Simulation summary

Q: What does vdW-DF give for BiGaO3 (P4mm)?
A: The computed minimum direct band gap is 2.936 eV.

Experiment gives unstrained CdS (P63mc) a band gap of 2.42 eV (bulk).
Q: What does r2SCAN give for rock-salt CdS (Fm-3m) (+1% biaxial strain in the (110) plane, other dimensions held)?
A: The computed minimum direct band gap is 2.213 eV.

As measured, Cu2InGaTe4 (alloy, I-42d) has a band gap of 1.27 eV (film, optical absorption).
Q: What does r2SCAN0 give for Cu₂InGaTe₄ (I4̄2m) (+1.5% biaxial strain in the (001) plane)?
A: The computed minimum direct band gap is 1.433 eV.

Task: estimate the TPSS result for BeS (P4₂/mnm).
Answer: computed minimum direct band gap 4.180 eV

Measurements on unstrained SiC (cubic, F-43m) find a smallest direct gap of 6.0 eV (300 K).
Q: What does GW (G₀W₀@r2SCAN) give for 27R-SiC (R3m) (+1.5% uniaxial strain along [1-100])?
A: The computed minimum direct band gap is 4.117 eV.

Task: estimate the r2SCAN result for In₅SnSb₃Te (P1) (-3.6% uniaxial strain along [010]) (remark: doubtful: the gap is so narrow that the bands may be crossed or inverted).
Answer: computed minimum direct band gap 0.122 eV

Q: What does WC give for In₃Al₂N₂P₃(010) surface (Imm2) (7.7 Å film)?
A: The computed minimum direct band gap is 0.440 eV.

Task: estimate the optB86b-vdW result for In3GaP3As (R3m) (remark: doubtful: the gap is so narrow that the bands may be crossed or inverted).
Answer: computed minimum direct band gap 0.053 eV

Task: estimate the sX-LDA result for AgAl₃Bi₂Se₂ (P4̄m2) (at 1 GPa) (remark: doubtful: the gap is so narrow that the bands may be crossed or inverted).
Answer: computed minimum direct band gap 0.081 eV

Q: What does M05-2X give for Al4Se4TeS (Pmm2) (+1.5% biaxial strain in the (100) plane)?
A: The computed minimum direct band gap is 5.637 eV.

Task: estimate the LDA (VWN) result for As₂SSe₂ (R3̄m) (-2.25% biaxial strain in the (0001) plane).
Answer: computed minimum direct band gap 0.464 eV

Task: estimate the LAK result for AlBN2 (Pmn21).
Answer: computed minimum direct band gap 5.541 eV

Task: estimate the PBEsol+D3(BJ) result for GaB₂N₂P (I4̄m2) (-1% biaxial strain in the (110) plane).
Answer: computed minimum direct band gap 0.845 eV

Task: estimate the PBEsol result for BaCu₂O₂ (I4₁/amd) (+2% biaxial strain in the (001) plane).
Answer: computed minimum direct band gap 1.102 eV

Q: What does B3LYP give for Ba₄C₂N₄Br₂ICl (P1)?
A: The computed minimum direct band gap is 5.352 eV.

Measurements on unstrained ZnS (sphalerite, F-43m) find a band gap of 3.67 eV.
Task: estimate the revPBE0 result for ZnS (P6₃mc) (+2.25% uniaxial strain along [1-100]).
Answer: computed minimum direct band gap 4.042 eV

Task: estimate the HSE06 result for Ba2SrSb2 (P-3m1) (on the lattice of Ba2SrBi2).
Answer: computed minimum direct band gap 0.984 eV

Q: What does PBEsol give for MnHfO₃ (R3̄) (on the lattice of MnPtO3)?
A: The computed minimum direct band gap is 1.824 eV.

Q: What does HSE06 give for Rb₂HfCl₄Br₂ (I4/mmm)?
A: The computed minimum direct band gap is 4.872 eV.

Q: What does r2SCANh give for In₃Ga₅P₂As₆ (R3m) (+1.2% shear strain between [1-100] and [0001])?
A: The computed minimum direct band gap is 0.808 eV, the strain energy E_s is 0.384 meV per atom and the shear stress τ is 0.426 GPa.

Experiment gives bulk Mg2SiO4 (forsterite, Pnma) a band gap of 8.8 eV.
Task: estimate the PBEsol result for Mg₂SiO₄(001) surface (Fddd) (13.5 Å film).
Answer: computed minimum direct band gap 3.450 eV

Q: What does HSE06+D3 give for a 2D slab of At (Cmce) (2 layers)?
A: The computed minimum direct band gap is 1.683 eV.

Q: What does r2SCAN0 give for ordered Hg₀.₂₅Zn₀.₇₅Te (I4̄2m)?
A: The computed minimum direct band gap is 2.511 eV.

Task: estimate the DSH result for Ba₄N₂HBr (R3̄m).
Answer: computed minimum direct band gap 2.860 eV